Calculated properties

DD-RSH-CAM gives Hf3SnO8 in I-42m a theoretical minimum direct band gap of 6.797 eV. evGW@r²SCAN predicts that Ga3AlAs2Sb2 in Pmm2 (on the lattice of Ga3AlP2Sb2) has a theoretical minimum direct band gap of 1.191 eV. When TaIrSn (F-43m) is measured, the smallest direct gap is 2.4 eV (powder, diffuse reflectance). HSE gives cubic TaIrSn in F-43m, cubic a theoretical minimum direct band gap of 2.353 eV, a mh* (harmonic average over directions) of 0.644 m_0, a Hill shear modulus of 89.71 GPa, an aggregate Young's modulus Y (VRH) of 234.8 GPa, a second-order elastic constant C11 of 312.3 GPa and a second-order elastic constant C12 of 150.3 GPa. DD-r²SCANH predicts that cubic tetrafluorosilane in I-43m, cubic has a theoretical minimum direct band gap of 16.21 eV. GW (G0W0@r²SCAN) gives trigonal GaBP2 in P3m1, trigonal a theoretical minimum direct band gap of 1.371 eV. GGA-PBEsol gives monoclinic ZrGe2Si3N8 in Pm, monoclinic a theoretical minimum direct band gap of 2.419 eV. HSE predicts that rhombohedral GaAl3SbAs3 in R3m, rhombohedral has a theoretical minimum direct band gap of 1.360 eV and a mh* (harmonic average over directions) of 0.206 m_0. DD-RSH-CAM gives SiI4 in I-42m a theoretical minimum direct band gap of 5.124 eV. HSE06+D3(BJ) predicts that a two-dimensional crystal of monoclinic USeO5 in P2_1/m, monoclinic (2 layers) has a theoretical minimum direct band gap of 4.250 eV. r²SCAN gives monoclinic Cd2HgBeTe4 in Cm, monoclinic a theoretical minimum direct band gap of 1.000 eV. Measurements on unstrained In0.5Ga0.5P (alloy, F-43m) find a band gap of 1.9 eV (298 K, direct, random alloy (disordered Ga/In)). GGA-PBEsol gives trigonal ordered In0.5Ga0.5P in P3m1, trigonal (-4.5% biaxial strain in the (0001) plane, other dimensions held) a theoretical minimum direct band gap of 0.927 eV. LDA predicts that monoclinic KP3O8 in C2/m, monoclinic has a theoretical minimum direct band gap of 4.577 eV.